Calculated properties

Crystal; Symmetry; System; Theory; Remark; Result; lab value
barium bismuth selenide (Ba7BiSe5); Cmcm, orthorhombic; -; r2SCAN+rVV10; -; formation enthalpy -2.05 eV atom⁻¹; -
fluoride garnet Na1.5Li1.5InF6; -; T/K = 300; r2SCAN; -; "median mean free path of heat carriers 6.6 nm; median group velocity vg of the heat carriers 2.1 km/s; median relaxation time of heat-carrying phonons 3.5 ps"; -
orthorhombic Mo2C(101)/rhombohedral BaNiF6(11-20); -; -; r2SCAN+rVV10; -; "shortest nearest-neighbor distance across the interface 1.96 Å; interface dipole barrier -3.07 eV"; -
CuGa15As15I; Cm, monoclinic; (100) facet; r2SCAN; may be polar; surface energy 0.63 J/m^2; -
RbSbTeO6; Imma, orthorhombic; -; HSE06; -; "a-axis lattice thermal conductivity at 300 K (BTE, HSE06) 3.78 W m⁻¹ K⁻¹; b-axis lattice thermal conductivity at 300 K (HSE06, phonon BTE) 3.73 W m⁻¹ K⁻¹; c-axis lattice thermal conductivity at 300 K from the Boltzmann transport equation with HSE06 4.07 W m⁻¹ K⁻¹; phonon mean free path at which the normalized cumulative κL reaches 0.5 (BTE with HSE06, T = 300 K) 10.1 nm; isotopically pure mean κL at 300 K (HSE06, BTE) 3.89 W m⁻¹ K⁻¹; fraction of the scattering of heat-carrying phonons arising from four-phonon (4ph) processes in an HSE06 Boltzmann transport calculation at 300 K 20.8 %"; -
CoSiF6; R-3; -; r2SCAN+U; -; "EFG Vzz (Co) 8.90 ×10²¹ V/m²; ηQ(Co) 0.00; absolute value of the nuclear quadrupole coupling constant of cobalt 90.4 MHz; highest pure quadrupole resonance frequency of cobalt 19.4 MHz; EFG Vzz (Si) -0.107 ×10²¹ V/m²; ηQ(Si) 0.00"; -
thallium chromium fluoride (TlCrF4); C2/c, monoclinic; -; r2SCAN+U; -; absolute local spin moment on Cr including SOC 2.37 μB; -
C13H18N2O2S; P-1, triclinic; -; r2SCAN+rVV10; -; "hole effective mass mh* at 2° from [001] 4.2 m0; effective mass of holes in a direction inclined at 17° to [110] 9.6 m0"; -
intermetallic Sc2Pd2Sn; R-3m, rhombohedral; (0001) facet, film thickness 14.7 Å; r2SCAN; -; surface energy 1.36 J/m^2; -
nickel platinum antimonide (NiPtSb4); P2/m, monoclinic; -; r2SCAN; -; "shear modulus of elasticity 51.4 GPa; Young modulus 132 GPa; Poisson's ratio (μ) 0.29; volumetric mass density 9.10 g/cc; bulk modulus 103 GPa; universal anisotropy index A^U 0.83"; -
Cs2Pd3(P2O7)2; Cmc21, orthorhombic; -; r2SCAN; -; splitting of the top two valence bands 0.00 eV; -
Bi3NF6; Pbcm, orthorhombic; -; r2SCAN shifted to the HSE06 gap; -; "refractive index in the long-wavelength limit 1.99; high-frequency dielectric constant 3.95; refractive index n (λ = 589 nm) 2.04; double refraction at long wavelengths 0.074; birefringence at 589 nm 0.085; Abbe number 28"; -
germanium disulfide; P42/nmc, tetragonal; -; r2SCAN+D3(BJ); -; V/N 22.1 Å³ per atom; GeS2 (I-42d): volume = 22.88 Å³/atom (diffraction)
CaGeF6; Fm-3m, cubic; under 4 GPa; r2SCAN; -; "lowest Γ-point phonon frequency excluding acoustic modes (imaginary reported as negative) -81.34 cm^-1; mean electronic dielectric constant ε∞ 1.864; isotropically averaged refractive index n(λ → ∞) 1.365; linear birefringence (e-ray index minus o-ray index) 0.000"; -
NbW3S3Se5; P3m1; -; rev-vdW-DF2; -; V/N 19.8 Å³ per atom; -
Ca4Ti4GeSi3O20; P1; -; r2SCAN; -; "largest squared electromechanical coupling factor for thickness-shear vibration 2.3 %; largest effective e31 of a substrate-clamped film 1.07 C m⁻²; maximum energy harvesting figure of merit 2.5 GPa"; -
strontium indium cadmium chloride (SrIn2CdCl6); R3, rhombohedral; -; PET-OMAD-S (machine-learned potential); -; "C44 8.28 GPa; Poisson's ratio (Hill) 0.383; polycrystalline longitudinal sound velocity 2.883 km/s; transverse wave speed cT in a polycrystalline solid 1.257 km/s; Debye temperature (elastic) 136.6 K"; -
LuPb2; I4/mmm; -; HSE06; -; theoretical energy gap 0.00 eV; -
Mg3CrN3; Cmcm; -; r2SCAN; -; "average Mg Bader charge 1.69 e; average Cr Bader charge 0.83 e; average N Bader charge -1.97 e"; -
HfWCSi; R3m, rhombohedral; -; r2SCAN; -; V/N 14.2 Å³ per atom; -
RbIF2; C2/m, monoclinic; -; r2SCAN; -; "mean electronic dielectric constant ε∞ 2.318; isotropically averaged refractive index n(λ → ∞) 1.523"; -
thulium aluminum borate; R32, rhombohedral; -; HSE06; 4f levels left out; theoretical energy gap 7.63 eV; -
palladium metaarsenate; P-31m, trigonal; T/K = 300; r2SCAN; -; "phonon thermal conductivity 21 W m⁻¹ K⁻¹; κL (isotopically pure) 21 W m⁻¹ K⁻¹; lattice thermal conductivity at a crystallite size of 100 nm 12 W m⁻¹ K⁻¹; thermal diffusivity of the lattice 7.8 mm²/s; isochoric volumetric heat capacity 2.72 MJ/(m³ K); anharmonic linewidth/frequency (heat-capacity-weighted, %) 0.79"; -
Ba3AgSi2O8; C2/m, monoclinic; -; r2SCAN; -; "hole eff. mass (b direction) 2.9 m0; valence-band hole effective mass at an angle of 11° to the reciprocal axis a* 3.3 m0; hole effective mass mh* at 11° from [001] 5.0 m0"; -
intermetallic HfMn2Zn3; P4/mmm, tetragonal; -; HSE03; -; "density of states within about 0.4 eV of the Fermi energy 0.420 states/eV per atom; maximum local spin moment 4.410 μB"; -
Y3CmZr4O14; R-3m, rhombohedral; -; r2SCAN; -; V/N 13.3 Å³ per atom; -
Cmcm InBr(110) on R-3c Al2O3(01-12); -; -; r2SCAN+rVV10 with HSE06 band edges; -; "valence-band edge of the film above that of the substrate 3.73 eV; conduction-band edge of the film above that of the substrate -3.16 eV"; -
C6H4CrErNO6; P212121, orthorhombic; -; r2SCAN+rVV10; -; "a-axis hole mass mh,a 14 m0; hole eff. mass (b direction) 14 m0; effective mass of holes in the c direction 16 m0"; -
Sn4Se2STe; Cmmm; -; SevenNet-l3i5 (machine-learned potential); -; lowest Γ-point phonon frequency excluding acoustic modes (imaginary reported as negative) -49.46 cm^-1; -
magnesium gold nitride (Mg3AuN); Pm-3m, cubic; -; r2SCAN; -; "average Mg Bader charge 1.64 e; average Au Bader charge -2.45 e; average N Bader charge -2.47 e"; -
barium magnesium germanide (BaMgGe); P4/nmm, tetragonal; -; r2SCAN with spin–orbit coupling; The undoped crystal's own electrons and holes change the coefficient by 10 μV/K or more up to 10²⁰ per cm³ at 300 K, up to 10²⁰ at 600 K and up to 10²¹ at 900 K, and the second set's often at heavier doping and lower temperature too. Those values hang on the overlap, and on giving electrons and holes the same relaxation time. r2SCAN can close a real gap. HSE06 gives these bands no gap; "undoped conductivity σ along lattice vector a divided by scattering time τ at 300 K 32 ×10¹⁸ per Ω m s; undoped conductivity σ along lattice vector a divided by scattering time τ at 600 K 34 ×10¹⁸ per Ω m s; undoped conductivity σ along lattice vector a divided by scattering time τ at 900 K 36 ×10¹⁸ per Ω m s; ratio of c-axis electrical conductivity to relaxation time at 300 K without doping 11 ×10¹⁸ per Ω m s; ratio of c-axis electrical conductivity to relaxation time at 600 K without doping 11 ×10¹⁸ per Ω m s; ratio of c-axis electrical conductivity to relaxation time at 900 K without doping 11 ×10¹⁸ per Ω m s"; -
thallium samarium holmium telluride (Tl3Sm2HoTe6); C2/m, monoclinic; -; r2SCAN+rVV10; -; "distance between the nearest holmium and tellurium atoms 3.07 Å; distance between the nearest samarium and tellurium atoms 3.13 Å; distance between the nearest thallium and tellurium atoms 3.42 Å"; -